Calculated properties

r²SCAN gives Sr2ScPt4Zn3 (No. 115) an average volume of strontium atoms by Bader partitioning of 18.1 Å³, an average volume of scandium atoms by Bader partitioning of 11.6 Å³, an average volume of platinum atoms by Bader partitioning of 27.2 Å³ and an average volume of zinc atoms by Bader partitioning of 15.0 Å³. HSE gives ThSi2-type YSi2 (I41/amd) (+1.5% biaxial strain in the (001) plane, other dimensions held) a lowest ω_opt(Γ) (< 0 if imaginary) of 90.52 cm-1. r²SCAN gives Sr2CuGa3Al4 (No. 115) an elastic modulus (E) of 81.5 GPa, a Poisson's ratio ν of 0.29, a density ρ of 4.50 g/cm3 and a bulk modulus (K) of 64.1 GPa. r2SCAN+U gives NiNp3O10 (No. 2) a net magnetic moment μ of 0.00 μ_B/atom. DD-r2SCANH with spin-orbit coupling predicts that CsYHgSe3 (Cmcm) (on the r2SCAN+rVV10 structure) has a theoretical energy band gap of 2.75 eV. As measured, it has a band gap of 2.54 eV (single crystal, (001) face, single-crystal optical absorption). r²SCAN gives Ti4C3S (No. 194) a shear modulus of 166 GPa, an elastic modulus (E) of 398 GPa, a Poisson's ratio ν of 0.20, a density ρ of 4.77 g/cm3, a bulk modulus (K) of 219 GPa and a universal elastic anisotropy index of 0.01. r²SCAN predicts that non-crystalline GeAsTe (atomic ratio Ge:As:Te = 32:32:36) (remark: a learned potential made the glass) has an εs of 25.428. r²SCAN gives CuAgAl2S2Te2 (No. 1) (P1 configuration, 58% heteroatomic pairs) a volume of 24.1 Å³/atom. r²SCAN gives Y2GeO5 (Pnma) a formation energy of -3.17 eV/atom. BLYP gives a neutral vacancy on the molybdenum sublattice (V_Mo) in ordered W0.5Mo0.5Ge2 (No. 65) (relative to the pure elements, supercell of 36 atoms) (remark: doubtful: it includes the strain energy of another functional's geometry) a formation energy E_f of 0.73 eV. r2SCAN+D3(BJ) predicts that Hf2ZrSe2Te4 (No. 156) (+0.8% [11-20] uniaxial strain) has a lowest ω_opt(Γ) (< 0 if imaginary) of 16.77 cm-1. r2SCAN+rVV10 predicts that SbN2Te2 (C2/m) has a L* value of 66, a CIELAB red-green coordinate a* of -9, a CIE 1976 b* coordinate of -11 and a CIE 1976 a,b chroma of 14. r²SCAN predicts that Ti4TaN4 (I4/m) has a Ti 3d partial density of states at the Fermi level per eV per Ti atom of 0.60, a Ta 5d partial density of states at the Fermi level per eV per Ta atom of 0.68 and a N 2p partial density of states at the Fermi level per eV per N atom of 0.086. r²SCAN gives Sc4OsHg3 (No. 123) an unscreened plasma energy of the conduction electrons of 4.54 eV, a minimum Drude plasma frequency over polarization directions of 4.47 eV, a lowest plasmon excitation energy of 12.84 eV, a solar absorptance of an opaque sample of 48 %, a daylight transmittance of a 10 nm film of 26 % and a width of the hyperbolic region of 0.00 eV. r²SCAN gives Fe7P4 (P-6m2) a formation energy of -0.25 eV/atom. HSE gives Hf 4f7/2 core-level photoemission in Hf3SiO8 (No. 121) an EB referred to the valence-band maximum (VBM) of 13.78 eV. r²SCAN predicts that BaCu2Si (No. 63) has a formation energy of -0.24 eV/atom. r²SCAN predicts that FeNiCu2 (No. 99) has a volume of 11.3 Å³/atom. r²SCAN predicts that Rb2K4Zn2O5 (No. 12) has a number of electrons in occupied 2p states per O atom of 5.4 and a DOS-weighted average of E − E_VBM over occupied O 2p states of -1.24 eV. r²SCAN gives ScCu2Al (Fm-3m) a net magnetic moment μ of 0.00 μ_B/atom. r2SCAN+rVV10 predicts that ordered Ba0.25Ca0.75Br2 (No. 166) has a shortest Ca–Br bond length of 2.89 angstrom and a shortest Ba–Br bond length of 3.17 angstrom. r²SCAN predicts that Y3Ir2Sn3 (No. 63) has a formation energy of -0.89 eV/atom. r2SCAN+rVV10 with HSE06 band edges gives BiI3(01-12) covered by GaSb(111)A a valence band offset Ev(GaSb) − Ev(BiI3) of 1.79 eV and a conduction band offset Ec(GaSb) − Ec(BiI3) of 0.406 eV. HSE predicts that scandium monoselenide (No. 186) has a theoretical energy band gap of 0.00 eV. r2SCAN+rVV10 predicts that C13H17N3O4 (No. 2) has an average Bader charge of C of 0.53 e, an average Bader charge of H of 0.11 e, an average Bader charge of O of -1.25 e and an average Bader charge of N of -1.22 e. r2SCAN+U shifted to the HSE06 gap predicts that SrMn3O(PO4)3 (No. 11) has a theoretical absorption edge offset above Eg of 0.30 eV, a direct contribution to the absorption coefficient at 589 nm of 0.00 per μm and a photovoltaic efficiency limit of a 0.5 μm film from direct optical transitions of 7.5 %. r²SCAN predicts that GeAs4Se8 (No. 216) has a powder d_eff of 44.0 pm/V, a maximum SHG coefficient d for parallel pump and harmonic polarizations of 60.2 pm/V, a refractive index n of 3.718 and a Miller's ratio of 0.021 pm/V. HSE predicts that Sr5Pb3O8 (No. 44) (remark: doubtful: it includes the strain energy of another functional's geometry) has an energy of mixing ΔE_mix (reference states: PbO and SrO, both in space group Pbcm) of 41.44 meV/atom. r2SCAN+rVV10 predicts that Sm4O4Se3 (No. 38) has a formation energy of -3.12 eV/atom. GGA-PBEsol predicts that a (210)-oriented inverse perovskite Er3InN surface has a WF of 3.32 eV. r2SCAN with HSE06 band edges predicts that a vacancy on the cadmium sublattice (V_Cd) in BiCdS2Br (No. 12) (under growth conditions most conducive to the defect, on the 2a site at (0, 0, 0)) (remark: further charges may be stable) has a defect formation energy with EF halfway between the VBM and CBM of 1.01 eV. HSE06 + spin-orbit coupling predicts that holes in stannite Cu2HgSnTe4 has a peak τ-scaled power factor σS²/τ at 300 K under the constraint abs(S) ≥ 100 μV K⁻¹ of 4.8 ×10¹⁰ W/(m K² s), a peak τ-scaled power factor σS²/τ at 600 K under the constraint abs(S) ≥ 100 μV K⁻¹ of 14 ×10¹⁰ W/(m K² s) and a peak τ-scaled power factor σS²/τ at 900 K under the constraint abs(S) ≥ 100 μV K⁻¹ of 30 ×10¹⁰ W/(m K² s).